Calculated properties

YScAl2N4 in P2/m, +2.4% biaxial strain in the (001) plane by r2SCAN meta-GGA -> E_strain 18.80 meV per atom, average in-plane stress (σ_xx + σ_yy)/2 (tensile > 0) 11.60 GPa
rhombohedral NiS(10-11) covered by hexagonal WN(0001) by r2SCAN+rVV10 -> work of separation per unit area 3.38 J/m2, shortest interfacial contact distance 2.34 Å, ΔΦ (film relative to the substrate) -0.133 eV
InGa2PAs2 in Cm by r2SCAN meta-GGA -> calculated direct band gap 0.814 eV
ordered CdS0.2Te0.8 in R3m, -0.8% uniaxial strain along [1-100] by GGA-PBEsol -> calculated E_gap 0.2 eV
Ta2Te in P4/nmm by PBEsol with spin–orbit coupling -> bulk resistivity at room temperature 120 micro-ohm cm
BaAg6Au6 in Immm by r2SCAN meta-GGA -> DOS(E_F) 0.25 per eV per atom
Ag3SeF in P21/c by r2SCAN meta-GGA -> V_zz at the Se nucleus 13.9 ×10²¹ V/m², η_Q(Se) 0.86, V_zz at the F nucleus 6.16 ×10²¹ V/m², η_Q(F) 0.60
HgIn2NpCl6 in R3 by r2SCAN+U -> avg. Bader charge (Hg) 0.02 e, avg. Bader charge (In) 0.83 e, avg. Bader charge (Np) 2.34 e, avg. Bader charge (Cl) -0.67 e
Zr3Zn2In in P4/mmm by r2SCAN meta-GGA -> ρλ figure of merit along the worst transport axis 29.8 ×10⁻¹⁶ Ω m²
SrSiF6 in R-3m by r2SCAN+rVV10 -> crystallographic density D_x 4.17 g cm⁻³, formation energy ΔE_cp relative to the most competing phases -131 meV per atom, atomization energy per atom 5.37 eV atom⁻¹
Ti3Ru4Si in P4/mmm by r2SCAN meta-GGA -> bulk resistivity at room temperature 14 micro-ohm cm
pyrite-type CdSe2 by HSE06 hybrid DFT -> calculated minimum vertical gap between the valence and conduction bands 1.72 eV
CaSn2S5 in Pmmn, sheet, 3 layers by PET-OMat-S+D3(BJ) (machine-learned potential) -> cleaving energy 0.3 J/m2
TiFeRhGe in F-43m by mBEEF -> near-Fermi-level density of states (DOS, window half-width ≈ 0.2 eV) 0.412 states/eV per atom, mean Fermi velocity ⟨v_F⟩ 2.998 10⁵ m/s, spin polarization P close to the Fermi level 92.82 %, largest local magnetic moment (spin contribution) 1.338 Bohr magnetons
In2Si in C2/m by GGA-PBEsol (remark: without LO-TO splitting) -> highest Γ-point phonon frequency 332 cm-1
Tl3InF6 in Fm-3m by r2SCAN meta-GGA -> 6s-projected electron count per Tl site in the occupied bands 1.8, DOS-weighted average of E − E_VBM over occupied Tl 6s states -3.39 eV, 6p-projected electron count per Tl site in the occupied bands 0.4, DOS-weighted average of E − E_VBM over occupied Tl 6p states -3.79 eV, 5s-projected electron count per In site in the occupied bands 0.4, DOS-weighted average of E − E_VBM over occupied In 5s states -5.89 eV
CaPtGe in P63/mmc by GGA-PBEsol -> cell volume per atom 20 A^3/atom [measured: CaPtGe (Pnma): volume = 19.59 Å³/atom (diffraction)]
Bi3ScSe6 in P21/m by r2SCAN with spin–orbit coupling (remark: The undoped crystal's own electrons and holes change the coefficient by 10 μV/K or more up to 10¹⁹ per cm³ at 600 K and up to 10²⁰ at 900 K, and the second set's often at heavier doping and lower temperature too. Those values, of which some even have their sign reversed, hang on the gap, and on giving electrons and holes the same relaxation time. r2SCAN usually makes a gap too narrow. HSE06 gives these bands a gap of 0.56 eV) -> intrinsic Seebeck coefficient at 300 K with DOS scattering -346 μV/K, intrinsic Seebeck coefficient at 600 K with DOS scattering -168 μV/K, intrinsic Seebeck coefficient at 900 K with DOS scattering -129 μV/K
WSi2 on Si(110), with segregated Ti by r2SCAN with HSE06 band edges (remark: this method failed its lab check) -> Φ_Bn 0.48 eV, Φ_Bp 0.64 eV
Y3Ir2PtIn3 in P-62m by r2SCAN meta-GGA -> formation energy from the elements -0.9 eV atom⁻¹
Ca3Cu4Zn4 in I-43m, (411) surface by r2SCAN meta-GGA -> surface energy per unit area 1.1 J/m2
SrO2 in Pnma, electrons by r2SCAN with spin–orbit coupling -> thermoelectric power (TEP) at 300 K with doping of 1e+18 per cubic centimetre -567 μV/K, thermoelectric power (TEP) at 300 K with doping of 1e+19 per cubic centimetre -370 μV/K, thermoelectric power (TEP) at 300 K with doping of 1e+20 per cubic centimetre -184 μV/K, thermoelectric power (TEP) at 300 K with doping of 1e+21 per cubic centimetre -59 μV/K
GeAs4S8 in F-43m, (100) facet, As2S4 termination above Ge by r2SCAN meta-GGA -> surface energy per unit area 0.1 J/m2
Co3Mn3Nb2O16 in P1 by r2SCAN+U -> G-modulus 72.0 GPa, tensile modulus 184 GPa, Poisson's ratio σ 0.28, crystallographic density D_x 5.10 g cm⁻³, bulk modulus 137 GPa, Ranganathan–Ostoja-Starzewski anisotropy index 0.17
LiYbS2 in R-3m by r2SCAN meta-GGA -> absorption cross section per particle volume (C_abs/V) for a small sphere immersed in water, 400 to 700 nm 3.2 μm²/μm³, absorption cross section per particle volume (C_abs/V) for a small sphere immersed in water, 700 to 1350 nm 7.5 μm²/μm³
brownmillerite-type Sr2In2O5 by r2SCAN meta-GGA (remark: signs depend on the cell's orientation) -> r33 (ionic) -2.96 pm/V, r13 (ionic) 0.91 pm/V, r51 (ionic) 0.79 pm/V, r23 (ionic) 0.44 pm/V, r42 (ionic) 0.39 pm/V
Cu2CdO4 in I41/a, temperature: 300 by derived from AMSET without the carriers' screening of phonons (r2SCAN's bands fitted to HSE06's, with spin-orbit coupling), and from the phonons' Boltzmann equation (r2SCAN) -> dimensionless figure of merit at 900 K, optimised over electron concentration, with the phonon thermal conductivity scaled from 300 K 0.37
ordered Hf0.75Ti0.25Fe in P4/mmm by r2SCAN meta-GGA -> formation energy from the elements -0.1 eV atom⁻¹
Ag3ZnGa in C2/m by r2SCAN meta-GGA -> magnitude of e²qQ/h at the Ga site 27.8 MHz, highest nuclear quadrupole resonance frequency of gallium 14.8 MHz
type-II clathrate Si in Fd-3m by r2SCAN meta-GGA -> E(VB) − E(VB−1) 0.02 eV
W2O5 in C2/c by r2SCAN+U -> bulk modulus B 135 GPa
KCu4AsS4 in P21, point defect N_{S}, site 2a at 0.04 0.44 0.6 by r2SCAN with HSE06 band edges -> unpaired-spin count for q = 0 1, unpaired-spin count for q = -1 0.00